formula & space group & case & method & remark & result & observed \\
\hline
2H-molybdenum diselenide & P6₃/mmc & - & DFT-PBE & - & lattice constant c 15.133 Å & a = 3.288, c = 12.92 Å (2H) \\
ordered SnS₀.₅SeTe₀.₅ & Imm2 & (110) surface plane, 16.3 Å thin film & DFT-PBEsol & - & surface energy 0.27 J/m2 & - \\
Pd5AgAu3In & C2/m & (40-3) surface & DFT-r2SCAN & - & work function 4.99 eV & - \\
tetragonal CoPt(001)/hexagonal NiAs(101̄1) interface & - & - & r2SCAN+rVV10 & - & work of separation 3.56 J/m²; shortest distance across 2.29 Å; contact potential -0.16 eV & - \\
Fe₁₂Si₅ & R32 & - & DFT-r2SCAN & - & volume 11.7 Å³/atom & - \\
SrMgF₄ (strontium magnesium fluoride) & Cmcm & - & DFT-HSE06 & - & electronic permittivity 2.04; refractive index 1.43; birefringence 0.026; reflectance below the gap 0.031; electronic polarisability 4.97 Å³ per formula unit & - \\
W(110) (Im3̄m)/hexagonal NbGe₂(101̄0) interface & - & - & r2SCAN+rVV10 & - & work of separation 4.01 J/m²; shortest distance across 2.52 Å; contact potential 0.974 eV & - \\
CrMn₃Te₄ & P3̄m1 & - & DFT-r2SCAN & - & log moment slope with log volume 0.31; hydrostatic bulk modulus 54.5 GPa & - \\
GaAl3AsP2Sb & Cm & - & GFN1-xTB (tight binding) & - & shear modulus (Hill average) 29.03 GPa; Young's modulus (Hill average) 76.31 GPa; highest zone-centre vibration of the computed cell 386.6 cm⁻¹; energy of mixing from GaAl3P3Sb and GaAl3As3Sb in the R3m structure -9.718 meV/atom; Poisson's ratio (Hill average) 0.314; Vickers hardness (empirical estimate) 4.384 GPa & - \\
Ir12Co2Ru & I4/m & - & BEEF-vdW & - & computed band gap 0.00 eV & - \\
Cu₃Pd₃Pt₂ & Immm & - & DFT-r2SCAN & - & colour CIELAB (L*) 86; colour CIELAB (a*) 1; colour CIELAB (b*) 4; colour CIELAB (C*) 4 & - \\
Ge₂Ni₂Np & I4/mmm & - & DFT-r2SCAN & One compound that might be among its lowest competing phases, NpNi5Ge3 (structure by analogy, space group Pnma, with 36 atoms in its primitive cell), went uncalculated, so the energy above the hull may be too low & energy above hull 0.0 meV/atom & - \\
Al₂LuMgPt₂ & P3̄m1 & - & mBEEF & - & formation energy -1.08 eV/atom & - \\
As₄₀Ge₃₀Se₃₀ glass & - & - & r2SCAN+rVV10 & a learned potential made the glass; this method failed its lab check; its conductivities tend to be low & Allen-Feldman thermal conductivity at 300 K 0.185 W/(m K); thermal diffusivity at 300 K 0.126 mm²/s & - \\
AcNpO₆Rb₂ & Fm3̄m & - & r2SCAN + SOC & - & valence spin splitting 0.00 meV; valence spin splitting coefficient α 0.00 eV Å; conduction spin splitting 0.00 meV; conduction spin splitting coefficient α 0.00 eV Å & - \\
AlCrV & I4mm & (103) surface plane & DFT-r2SCAN & may be polar & surface energy 2.34 J/m2 & - \\
FeGa₂GeO₆ & C2/c & - & r2SCAN+U & - & elastic constant (C44) 86.9 GPa; elastic constant (C55) 73.5 GPa; elastic constant (C66) 49.2 GPa; elastic constant (C15) 7.2 GPa; elastic constant (C25) 27.6 GPa; elastic constant (C35) -15.7 GPa & - \\
BiSeI (bismuth selenoiodide) & Pnma & - & r2SCAN + SOC & The undoped crystal's own electrons and holes change the coefficient by 10 μV/K or more up to 10¹⁸ per cm³ at 900 K, and the second set's often at heavier doping and lower temperature too. Those values hang on the gap, and on giving electrons and holes the same relaxation time. r2SCAN usually makes a gap too narrow. HSE06 gives these bands a gap of 1.39 eV & undoped Seebeck coefficient with scattering by density of states (600 K) -643 μV/K; undoped Seebeck coefficient with scattering by density of states (900 K) -512 μV/K & - \\
chalcopyrite zinc tin nitride & - & (110) surface plane & DFT-r2SCAN & - & surface energy 1.69 J/m2 & - \\
GaLa₄Te₃ & P2/c & - & RPBE & - & adsorption energy of N by RPBE -1.32 eV & - \\
stenonite (AlCF₅O₃Sr₂) & - & - & DFT-r2SCAN & - & highest phonon frequency 1543 cm-1; highest longitudinal phonon frequency at gamma 1543 cm-1; mean phonon frequency 405 cm-1; Debye temperature of the mean phonon frequency 777 K; widest phonon gap 319 cm-1; zero point energy 75.3 meV/atom & - \\
2H-tin disulfide & - & based on the r²SCAN-rVV10 crystal structure & an optimally tuned hybrid with spin-orbit coupling & - & computed band gap 2.50 eV & band gap 2.48 eV (2H polytype, hexagonal layered, single crystal, 0 K, FTIR optical absorption) \\
CoO₆PbPu & P3̄1c & - & r2SCAN+U & - & hole mass (in the ab plane) 3.9 m_e; hole mass (along c) 1.5 m_e & - \\
C₁₄H₁₄Cl₂N₄Pb & P2/c & - & r2SCAN+rVV10 & - & computed band gap 2.05 eV & - \\